compound & space group & system & functional & remark & result & measured \\
\hline
CdZnS2 & Pmc21 & S on Zn's site & HSE06 hybrid DFT & - & (+1/+2) thermodynamic transition level above the valence band edge 0.37 eV; (+1/+2) thermodynamic transition level below the conduction band edge 2.25 eV; (0/+1) thermodynamic transition level above the valence band edge 0.51 eV; (0/+1) thermodynamic transition level below the conduction band edge 2.11 eV; (-2/0) thermodynamic transition level above the valence band edge 1.75 eV; (-2/0) thermodynamic transition level below the conduction band edge 0.87 eV & - \\
Cl & Cmce & - & MGGAC & - & average electron effective mass 2.88 mₑ & - \\
a-Ge–Sb–S (8 at.% Ge, 26 at.% Sb and 66 at.% S) & - & - & r²SCAN+rVV10 & a learned potential made the glass; this method failed its lab check; its conductivities tend to be low & 600 K thermal conductivity by the Allen-Feldman (AF) method 0.185 W m-1 K-1 & - \\
Al$_4$IrGe (101) surface & I4$_1$/amd & a half layer of Al termination above Ge & r2SCAN meta-GGA & - & work function φ 4.4 eV & - \\
coesite (SiO$_2$) & C2/c & - & r2SCAN meta-GGA & - & constant-volume specific heat capacity at 298 K 0.732 J g⁻¹ K⁻¹ & - \\
Zr$_3$HfO$_8$ & P1 & chlorine replacing oxygen, site 1a at 0.34 0.36 0.4, in the growth that favours it most & r²SCAN with HSE06 band edges & - & ΔE$_f$(q = +1) with the Fermi energy at the VBM -1.78 eV; ΔE$_f$(q = 0) with the Fermi energy at the VBM 2.98 eV & - \\
Sn$_2$Yb$_2$O$_7$ & Fd$\bar{3}$m & - & r2SCAN meta-GGA & - & Pugh ratio (K/G) 1.81; longitudinal sound velocity 6.20 km s⁻¹; transverse sound velocity 3.50 km s⁻¹; average sound velocity 3.89 km s⁻¹; Debye temp. 499 K; κ$_{min}$ 1.4 W m-1 K-1 & - \\
Gd2B4O9 & P-1 & (010) surface, ending in O over Gd & r2SCAN meta-GGA & - & outward relaxation of surface O atoms relative to the slab center -0.15 Å & - \\
SrZrSe3 & Pnma & electrons & HSE06+SOC & - & Seebeck coefficient (1e+18 cm⁻³ doping, 900 K) -284 μV/K; Seebeck coefficient (1e+19 cm⁻³ doping, 900 K) -381 μV/K; Seebeck coefficient (1e+20 cm⁻³ doping, 900 K) -199 μV/K; Seebeck coefficient (1e+21 cm⁻³ doping, 900 K) -54 μV/K & - \\
MgBa$_2$SeO$_6$ & Fm$\bar{3}$m & - & DFT-LDA & - & computed E$_g$ 0.8 eV & - \\
Zn$_6$NiMn & I4/mmm & at 6 GPa & r2SCAN meta-GGA & - & ΔV/V$_0$ -4.556 % & - \\
CrO2F2 & P21/c & - & HSE06 hybrid DFT & - & high-frequency dielectric constant 2.85; refr. index 1.69; Δn 0.070; reflectivity below the band gap 0.065; electronic polarizability volume 5.56 Å³ per formula unit & - \\
tetragonal SnO & - & potassium replacing tin complexed with indium replacing tin & HSE06 hybrid DFT & - & total spin moment for q = 0 0 μB; total spin moment for q = -2 0 μB & - \\
Pt$_2$Yb & Fd$\bar{3}$m & - & r2SCAN meta-GGA & - & imaginary part of the interband dielectric function at 3 eV 17; imaginary part of the interband dielectric function at 5 eV 6.3 & - \\
In$_2$Ru$_2$YC & P4/mmm & - & GGA-PBEsol & - & V/N 17 Å3/atom & - \\
γ-CsPbI3 & Pnma & - & r²SCAN+rVV10 & - & V/N 47 Å3/atom & volume 44.51 Å³/atom (295 K, diffraction) \\
SnPtRuSc & I$\bar{4}$m2 & - & r2SCAN meta-GGA & - & elastic stiffness C11 267 GPa; elastic stiffness C12 132 GPa; elastic stiffness C13 132 GPa; elastic stiffness C33 265 GPa; elastic stiffness C44 88.2 GPa; elastic stiffness C66 126 GPa & - \\
VYB$_4$ (211) surface & Pbam & - & r²SCAN+rVV10 & - & specific surface energy 2.7 J m-2 & - \\
VSeCl & C2/m & - & r²SCAN+rVV10 & - & net spin moment 0.7 μ_B/atom & - \\
Al$_3$PdLa & I$\bar{4}$m2 & - & r2SCAN meta-GGA & - & abs. cross section per particle volume (small sphere in water, 400–700 nm) 17 μm²/μm³; abs. cross section per particle volume (small sphere in water, 700–1350 nm) 7.5 μm²/μm³ & - \\
Sn$_4$In$_3$AgBa$_2$ & P$\bar{4}$m2 & - & r2SCAN meta-GGA & - & ⟨V$_{Bader}$⟩(Ba) 30.3 Å3; ⟨V$_{Bader}$⟩(Ag) 26.3 Å3; ⟨V$_{Bader}$⟩(In) 28.0 Å3; ⟨V$_{Bader}$⟩(Sn) 33.2 Å3 & - \\
In$_2$PbNaBr$_6$ & R3 & - & r²SCAN+rVV10 & - & main component V$_{zz}$ of the EFG tensor at Na 0.073 ×10²¹ V/m²; Na quadrupolar asymmetry parameter η$_Q$ 0.31; abs(C$_Q$) for Na 0.184 MHz; maximum sodium nuclear quadrupole resonance (NQR) frequency 0.093 MHz; main component V$_{zz}$ of the EFG tensor at Pb -1.07 ×10²¹ V/m²; Pb quadrupolar asymmetry parameter η$_Q$ 0.76 & - \\
TaGaSr$_2$O$_6$ & I4/m & vacancy on the oxygen sublattice, site 4e at 0 0 0.25 & r²SCAN with HSE06 band edges & further charges may be stable & ZPL for capture of a valence-band hole (initial charge state 0) 3.45 eV; Franck-Condon shift d$_{FC}$ for capture of a hole by a center of charge 0 1.70 eV; average phonon energy for hole capture in charge state 0 42 meV; HR factor S, lower limit (h⁺ capture, charge state 0) 40.3; classical activation energy for non-radiative capture of a hole by the defect with charge 0 0.45 eV; vertical emission energy for radiative hole capture by the 0 state 1.75 eV & - \\
CdCu$_2$GeTe$_2$S$_2$ & C2 & mobile electrons & r²SCAN+SOC & The undoped crystal's own electrons and holes change the coefficient by 10 μV/K or more up to 10¹⁸ per cm³ at 600 K and up to 10¹⁹ at 900 K, and the second set's often at heavier doping and lower temperature too. Those values hang on the gap, and on giving electrons and holes the same relaxation time. r2SCAN usually makes a gap too narrow. HSE06 gives these bands a gap of 0.97 eV & maximum power factor divided by relaxation time at 300 K 4.0 ×10¹⁰ W/(m K² s); maximum power factor divided by relaxation time at 600 K 13 ×10¹⁰ W/(m K² s); maximum power factor divided by relaxation time at 900 K 22 ×10¹⁰ W/(m K² s) & - \\
NdTe$_2$Se (010) surface & Cmcm & 2 Te termination above Nd & r²SCAN+rVV10 & - & work function φ 4.9 eV & - \\
MgLiKO$_2$ & C2/m & - & r2SCAN meta-GGA & - & main component V$_{zz}$ of the EFG tensor at K -1.71 ×10²¹ V/m²; K quadrupolar asymmetry parameter η$_Q$ 0.07; abs(C$_Q$) for K 2.50 MHz; maximum potassium nuclear quadrupole resonance (NQR) frequency 1.25 MHz; main component V$_{zz}$ of the EFG tensor at Li 0.14 ×10²¹ V/m²; Li quadrupolar asymmetry parameter η$_Q$ 0.43 & - \\
C7H5BrCl2O2 & P-1 & - & r²SCAN+rVV10 & - & 4p orbital population per Br atom (occupied states) 5.0; Br 4p-band center vs. VBM (occupied states) -3.05 eV; 3p orbital population per Cl atom (occupied states) 5.0; Cl 3p-band center vs. VBM (occupied states) -3.89 eV & - \\
TlCdZrF7 & Cmcm & - & r2SCAN meta-GGA & - & 4d orbital population per Zr atom (occupied states) 1.5; Zr 4d-band center vs. VBM (occupied states) -3.39 eV; 2p orbital population per F atom (occupied states) 5.6; F 2p-band center vs. VBM (occupied states) -2.34 eV & - \\
Nb3B4 & Immm & - & r2SCAN meta-GGA & - & elastic compliance S$_{11}$ at 0 K 2.03 1/TPa; elastic compliance S$_{22}$ at 0 K 2.48 1/TPa; elastic compliance S$_{33}$ at 0 K 2.06 1/TPa; elastic compliance S$_{12}$ at 0 K -0.58 1/TPa; elastic compliance S$_{13}$ at 0 K -0.29 1/TPa; elastic compliance S$_{23}$ at 0 K -0.59 1/TPa & - \\
BiIrTe & P213 & - & r2SCAN meta-GGA & signs depend on the cell's orientation & piezoelectric tensor component e$_{14}$ -0.14 C/m² & - \\
4H-SiC & P63mc & interstitial W, in the growth that favours it most & r²SCAN with HSE06 band edges & - & defect formation energy at mid-gap 10.02 eV & - \\
GaNa$_3$I$_4$ & I4/mmm & +3% uniaxial strain along [110] & AM05 & - & strain energy 1.704 meV atom⁻¹; applied uniaxial stress (σ > 0 for tension) 0.522 GPa & - \\